## tetragonal Hf5Mn4Cu (space group No. 123)
DFT (r2SCAN) results
mean Bader charge on hafnium atoms: 1.06 e
mean Bader charge on manganese atoms: -1.03 e
mean Bader charge on copper atoms: -1.16 e

## monoclinic MgSi (space group No. 11), B interstitial
DFT (r2SCAN) results
ΔV on adding one B atom: 10.6 Å³
change in total magnetic moment of the cell on adding one B atom: 0.00 μ_B

## tetragonal UCo2Si2 (space group No. 139)
DFT (r2SCAN) results
total DOS at the Fermi energy calculated with SOC: 0.65 per eV per atom

## orthorhombic BeZnS2 (space group No. 31)
DFT (r2SCAN) results
ΔHf: -1.1 eV atom⁻¹

## orthorhombic La3InO6 (space group No. 36), Zr dopant on a La site, site 8b, x/a = 0.2, y/b = 0.39, z/c = 0.04
r2SCAN with HSE06 band edges results
remark: further charges may be stable
(+/-) CTL above the VBM: 3.56 eV
(+/-) CTL below the CBM: 0.72 eV

## CdTe(100)/ThOTe(001)
r2SCAN+rVV10 results
W_sep: 0.232 J/m^2
shortest film–substrate distance: 3.30 Å
interface dipole Δ: 0.411 eV

## La5Sn3Br (space group P63/mcm)
DFT (r2SCAN) results
ε2 at 0.5 eV excluding the intraband (Drude) term: 21
ε2 at 0.75 eV excluding the intraband (Drude) term: 18
ε2 at 1 eV excluding the intraband (Drude) term: 23
ε2 at 1.25 eV excluding the intraband (Drude) term: 19
ε2 at 1.5 eV excluding the intraband (Drude) term: 17
ε2 at 2 eV excluding the intraband (Drude) term: 14

## Pt2InSe3 (space group P-3m1)
DFT (r2SCAN) results
mean Pt Bader volume: 20.0 Å³
mean In Bader volume: 21.2 Å³
mean Se Bader volume: 22.9 Å³

## orthorhombic Cs2RbGaSb2 (space group No. 72)
r2SCAN+rVV10 results
cesium 5p occupation number per atom: 6.0
Cs 5p-band center vs. VBM (occupied states): -9.74 eV
rubidium 4p occupation number per atom: 6.0
Rb 4p-band center vs. VBM (occupied states): -12.42 eV
gallium 4s occupation number per atom: 1.2
Ga 4s-band center vs. VBM (occupied states): -5.98 eV

## tetragonal Co2PdPt3 (space group No. 123)
DFT (r2SCAN) results
shear modulus: 92.9 GPa
Young's modulus: 246 GPa
Poisson's ratio: 0.32
density ρ: 16.1 g/cm³
incompressibility K: 229 GPa
universal anisotropy factor AU: 0.88

## monoclinic copper germanium selenide (space group No. 9), hole transport
r2SCAN with spin–orbit coupling results
remark: The undoped crystal's own electrons and holes change the coefficient by 10 μV/K or more up to 10¹⁹ per cm³ at 300 K, up to 10²⁰ at 600 K and up to 10²⁰ at 900 K, and the second set's often at heavier doping and lower temperature too. Those values, of which some even have their sign reversed, hang on the gap, and on giving electrons and holes the same relaxation time. r2SCAN usually makes a gap too narrow. HSE06 gives these bands a gap of 0.42 eV
Seebeck coefficient α for a doping density of 1e+18/cm³ at 900 K: -24 μV/K
Seebeck coefficient α for a doping density of 1e+19/cm³ at 900 K: -10 μV/K
Seebeck coefficient α for a doping density of 1e+20/cm³ at 900 K: 110 μV/K
Seebeck coefficient α for a doping density of 1e+21/cm³ at 900 K: 131 μV/K

## cubic CrMnCoSi (space group No. 216)
DFT (r2SCAN) results
percentage of solar radiation absorbed by an opaque slab: 46 %
light transmittance τv of a 10 nm layer: 16 %
mean imaginary part of the interband dielectric function from 800 to 2500 nm: 28

## MgBr2 (space group P-3m1)
MS2 results
mean atomic volume: 28 Å³ per atom

## monoclinic NiPt (space group No. 3)
DFT (r2SCAN) results
D(EF): 0.85 per eV per atom

## orthorhombic RbSnF3 (space group No. 59)
r2SCAN+rVV10 results
mean atomic volume: 21 Å³ per atom
lab value: RbSnF3 (P21/c): volume 20.64 Å³/atom (296 K, diffraction)

## tetragonal Y2Ir3CuP4 (space group No. 115)
DFT (r2SCAN) results
ρλ product along the least favorable axis: 43.8 ×10⁻¹⁶ Ω m²

## monoclinic ordered Sc0.125Ga0.875N (space group No. 8), Ga antisite on the N site, 2a site (0.69, 0, 0.0), most favorable growth conditions for the defect
r2SCAN with HSE06 band edges results
remark: further charges may be stable
formation energy E_f of the defect with charge +3 for a Fermi level at the top of the valence band: 0.37 eV
formation energy E_f of the defect with charge +1 for a Fermi level at the top of the valence band: 2.92 eV
formation energy E_f of the defect with charge 0 for a Fermi level at the top of the valence band: 4.84 eV
formation energy E_f of the defect with charge -1 for a Fermi level at the top of the valence band: 7.43 eV

## orthorhombic Ca3MoN4 (space group No. 31), for T = 300 K
DFT (r2SCAN) results
lattice contribution to the thermal conductivity parallel to a: 9.8 W/(m K)
phonon thermal conductivity along b: 7.1 W/(m K)
κph ∥ c: 14 W/(m K)

## rhombohedral Mg2Sn5S5Se2 (space group No. 160)
BEEF-vdW results
remark: doubtful: it includes the strain energy of another functional's geometry
ΔHf: -0.7 eV atom⁻¹

## Al4AsO3 (space group I4/mmm)
DFT (PBEsol) results
DOS near EF (about ±0.2 eV): 0.359 states/eV per atom

## monoclinic Na5TcO6 (space group No. 12)
DFT (r2SCAN) results
zz component of the Tc electric-field-gradient tensor in its principal axis system: -3.71 ×10²¹ V/m²
EFG asymmetry (Tc): 0.25
modulus of the technetium nuclear quadrupole coupling e²Qq/h: 11.6 MHz
position of the highest-frequency peak in the technetium NQR spectrum: 1.92 MHz

## tetragonal Mo5As4 (space group No. 87)
DFT (r2SCAN) results
density ρ: 8.49 g/cm³
energy relative to the most stable decomposition products: -74 meV/atom
cohesive energy (E_coh): 4.72 eV atom⁻¹
electronic DOS g(EF): 0.41 per eV per atom

## tetragonal TaRu (space group No. 123), under 12 GPa
MS-B86bl results
DOS near EF (about ±0.2 eV): 0.927 states/eV per atom
average vF: 5.304 10⁵ m/s

## monoclinic PbInSeI (space group No. 11)
hybrid DFT (HSE06) results
computed direct gap Eg^dir: 0.98 eV
computed band gap with SOC: 0.58 eV

## hexagonal Zr3Ta2Zn3C (space group No. 193), (10-10) face
DFT (PBEsol) results
vacuum work function: 4.9 eV

## RbNaCuBr4 (space group P-1)
r2SCAN+U+rVV10 results
zz component of the Rb electric-field-gradient tensor in its principal axis system: 1.68 ×10²¹ V/m²
EFG asymmetry (Rb): 0.54
modulus of the rubidium nuclear quadrupole coupling e²Qq/h: 5.41 MHz
position of the highest-frequency peak in the rubidium NQR spectrum: 2.84 MHz
zz component of the Na electric-field-gradient tensor in its principal axis system: -0.39 ×10²¹ V/m²
EFG asymmetry (Na): 0.84

## monoclinic Na5BiO5 (space group No. 12)
DFT (r2SCAN) results
mean Na Bader volume: 8.8 Å³
mean Bi Bader volume: 13.4 Å³
mean O Bader volume: 18.1 Å³

## tetragonal La2Ru (space group No. 136)
DFT (r2SCAN) results
unscreened plasma frequency: 2.07 eV
rms electron group velocity at EF: 3.74 ×10⁵ m/s
ρ0λ product: 45.4 ×10⁻¹⁶ Ω m²
smallest principal plasma frequency: 1.99 eV
largest principal plasma frequency: 2.10 eV
ρ0λ along the best axis: 42.2 ×10⁻¹⁶ Ω m²

## monoclinic C8H10O8P2U (space group No. 14)
r2SCAN+rVV10 results
density of states effective mass for electrons: 28 m₀
conduction-band effective DOS at room temperature: 3.7e+21 per cm³
energy distance from the lowest conduction band to the next: 0.00 eV
hole effective mass: 4.8 m₀
valence-band density-of-states effective mass: 4.2 m₀
effective DOS Nv (T = 300 K): 2.1e+20 per cm³

## monoclinic Rb4MgCdPb2 (space group No. 12)
DFT (r2SCAN) results
remark: without LO-TO splitting
highest optical phonon frequency at Γ: 269 cm⁻¹

## tetragonal La2Mg2Ru (space group No. 139)
DFT (r2SCAN) results
ΔHf: -0.1 eV atom⁻¹

## Pd2PtIn (space group P4/mmm)
DFT (r2SCAN) results
B0: 180 GPa